Task: estimate the r2SCAN+U ΔSCF, scaled to measurement result for La2Si2O7 (lanthanum disilicate) (C2/m).
Answer: estimated lowest 4f→5d absorption energy of Ce³⁺ 3.46 eV

Q: What does PBEsol ΔSCF, scaled to measurement give for Gd4Si2O7Se3 (I41/amd)?
A: The estimated lowest 4f→5d absorption energy of Ce³⁺ is 3.58 eV.

Task: estimate the PBEsol ΔSCF, scaled to measurement result for KLaS2 (R-3m).
Answer: estimated lowest 4f→5d absorption energy of Ce³⁺ 2.75 eV

Task: estimate the PBEsol ΔSCF, scaled to measurement result for O9Sc4Sr3 (R3) (site: Sr1).
Answer: estimated lowest 4f→5d absorption energy of Ce³⁺ 2.62 eV

Task: estimate the r2SCAN+U ΔSCF, scaled to measurement result for Gd4O4(BO3)Cl (P21/c).
Answer: estimated lowest 4f→5d absorption energy of Ce³⁺ 3.09 eV

Q: What does PBEsol ΔSCF, scaled to measurement give for Gd2O2(CO3) (Pnma)?
A: The estimated lowest 4f→5d absorption energy of Ce³⁺ is 3.31 eV.

Task: estimate the PBEsol ΔSCF, scaled to measurement result for H2LaNa3O2 (Pmma).
Answer: estimated lowest 4f→5d absorption energy of Ce³⁺ 2.49 eV

Task: estimate the PBEsol ΔSCF, scaled to measurement result for BaMg(CO3)2 (barium magnesium carbonate) (R-3c).
Answer: estimated lowest 4f→5d absorption energy of Ce³⁺ 3.93 eV